formula, space group, case, method, remark, result, experiment
C₂₈H₂₈N₂O₄, "P-1, #2", -, r2SCAN+rVV10 shifted to the HSE06 gap, -, refractive index at 589 nm (at 38° from b) 1.54; refractive index at 589 nm (at 18° from a) 1.99; refractive index at 589 nm (at 30° from c) 2.28, -
Pd₆Ca₈Sr(0001) slab, "R-3, #148", 12.0 Å thick film, DFT-PBEsol, -, calculated band gap 0.00 eV, -
KCsBrI, "R3m, #160", "ε_[0001] = +2%, uniaxial", SCAN+rVV10, -, volume 45.0 Å³/atom, -
Ca2NbO4, Pbam, -, DFT (r2SCAN), -, largest atomic moment 0.41 μB; magnetisation 0.00 T; lead of parallel spins over the best other order -30 meV per magnetic atom, -
MnScO3, P63cm, -, r2SCAN+U and HSE06, signs depend on the cell's orientation, piezoelectric stress coefficient (e15) 0.33 C/m²; piezoelectric stress coefficient (e31) 0.13 C/m²; piezoelectric stress coefficient (e33) -0.04 C/m², -
LaPdSbO6, P312, Pd on Sb's site, hybrid DFT (HSE06), -, transition level above valence band (+1/0) 0.36 eV; transition level below conduction band (+1/0) 3.19 eV; transition level above valence band (0/-1) 0.91 eV; transition level below conduction band (0/-1) 2.64 eV, -
Hg2TlBi2, I4/mmm, (103) surface, r2SCAN+rVV10, perhaps lowered by a distortion, surface energy 0.37 J/m2, -
Sn₆Rh₇Sc₄, "Im-3m, #229", -, DFT (r2SCAN), -, wavelength (dip in reflectance) 440 nm; reflectance (dip in reflectance) 44 %, -
CuRh₄Ni₅, "C2/m, #12", -, DFT (r2SCAN), -, states at the Fermi level 1.05 per eV per atom, -
Al₃NaRb₂F₁₂, "P2₁/m, #11", -, DFT (r2SCAN), -, vibrational free energy (50 K) 58 meV/atom; vibrational free energy (100 K) 56 meV/atom; vibrational free energy (200 K) 43 meV/atom; vibrational free energy (298 K) 23 meV/atom; vibrational free energy (600 K) -76 meV/atom; vibrational free energy (1000 K) -265 meV/atom, -
Al₃Ga₂N₅, "I4/mmm, #139", -, hybrid DFT (HSE06), -, lattice constant a 2.906 Å; lattice constant c 20.57 Å; density 5.554 g/cm³; mean distance to the nearest neighbour 2.032 Å, -
Co(0001) in contact with Li₂O(111), -, -, r2SCAN+rVV10, this method failed a lab check: a work of adhesion's change between two substrates, work of separation 0.65 J/m²; work of adhesion (at most twice the metal's surface energy) 0.65 J/m²; contact angle 138 degrees, -
MgAgF₃(10-14) slab, "R-3c, #167", "terminated by F over AgMgF, from the bulk band edges", hybrid DFT (HSE06), -, surface electron affinity 3.84 eV, -
GaNb₄C₃, "P6₃/mmc, #194", -, DFT (r2SCAN), -, bulk modulus 231 GPa, -
NaMgNiIO6, P312, -, DFT (r2SCAN), -, formation energy -1.23 eV/atom, -
Bi₂RuZr₃Sc₃, "P-62m, #189", -, DFT (r2SCAN), -, unscreened plasma energy of free electrons 2.01 eV; least unscreened plasma energy over polarisations 1.90 eV; lowest plasmon 15.26 eV; sunlight absorbed by an opaque piece 47 %; daylight through a 10 nm film 28 %; width of hyperbolic range 0.00 eV, -
Na2Te2O7, Imma, -, r2SCAN + SOC, "The holes are so heavy that they may hop rather than move in bands, which the calculation assumes", "undoped conductivity over relaxation time (a, 900 K) 0.00064 ×10¹⁸ per Ω m s; undoped conductivity over relaxation time (b, 900 K) 0.00080 ×10¹⁸ per Ω m s; undoped conductivity over relaxation time (c, 900 K) 0.00059 ×10¹⁸ per Ω m s", -
delta′-Ti₂N, -, "substitutional Se impurity at the N site, 1-in-10 replacement", DFT (r2SCAN), -, density of states within about 0.4 eV of the Fermi level 0.513 states/eV per atom, -
SiC₂N₄(111) (distorted by relaxation) on top of single-layer WS₂, -, -, r2SCAN+rVV10, carriers leaked into the film; an idealized interface; this method failed its lab check, inverse interface capacitance with frozen ions 0.9 m²/F; added equivalent oxide thickness with frozen ions 0.3 Å, -
9R-BaRuO3, R-3m, +1.5% uniaxial strain along [1-100], DFT-PBEsol, -, volume 13.5 Å³/atom, unstrained BaRuO3 (R-3m): volume 13.78 Å³/atom (diffraction)
tetragonal HfO₂(001)/Ag₂O₃(010) heterointerface, -, -, r2SCAN+rVV10 with HSE06 band edges, -, valence offset (film less substrate) -0.80 eV; conduction offset (film less substrate) 3.80 eV, -
Li₂BH₆N, "R-3, #148", -, DFT (r2SCAN), -, electron density of states mass 0.80 m_e; effective density of conduction states at 300 K 1.8e+19 per cm³; distance to the next conduction band 1.13 eV; hole mass 27 m_e; hole density of states mass 23 m_e; effective density of valence states at 300 K 2.8e+21 per cm³, -
AgPrSb₂, "P4/nmm, #129", -, r2SCAN+rVV10, -, interband ε2 (3 eV) 15; interband ε2 (5 eV) 7.9, -
SnCsP(21-30) slab, "P6₃mc, #186", -, DFT (r2SCAN), -, surface energy 0.35 J/m2, -
Au₂LaCa₂, "P4/mbm, #127", -, DFT (r2SCAN), -, volume 28.0 Å³/atom, -
Ga₄GeS₇, "Pc, #7", -, r2SCAN shifted to the HSE06 gap, -, onset of direct absorption at 1 per μm 3.53 eV; calculated onset above band gap 0.26 eV; onset of direct absorption at 10 per μm 3.91 eV; direct absorption at 589 nm 0.00 per μm; efficiency of an ideal solar cell 0.5 μm thick by direct absorption 1.3 %, -
IrMnSrSi₂, "I-4m2, #119", -, DFT (r2SCAN), -, resistivity times mean free path along worst axis 26.1 ×10⁻¹⁶ Ω m²; spin polarisation of current 38 %, -
NiTi₃Si₃, "C2/m, #12", -, DFT (r2SCAN), -, volume 14.1 Å³/atom, -
C₂₀H₃₀MnN₁₆O₄S₂, "P-1, #2", -, r2SCAN+rVV10, -, mean Bader charge (Mn) 1.56 e; mean Bader charge (C) 0.57 e; mean Bader charge (O) -0.50 e; mean Bader charge (N) -0.87 e; mean Bader charge (H) 0.09 e; mean Bader charge (S) 0.17 e, -
Fe₃Sr₂O₃S₂, "Pbam, #55", -, PET-OMat-S (machine-learned potential), doubtful: it relaxed to a cell whose proportions differ from the given one's by over 8%; without LO-TO splitting, highest zone-center phonon frequency 530 cm-1, -
TlAsCl4, P21/c, -, r2SCAN+rVV10, -, volume 28.6 Å³/atom, -
VRb₃Te₃Se, "R3m, #160", -, r2SCAN+rVV10, -, field gradient Vzz (Rb) -5.03 ×10²¹ V/m²; field gradient's asymmetry (Rb) 0.26; quadrupole coupling size (Rb) 16.2 MHz; highest NQR line (Rb) 8.20 MHz; field gradient Vzz (V) -0.42 ×10²¹ V/m²; field gradient's asymmetry (V) 0.00, -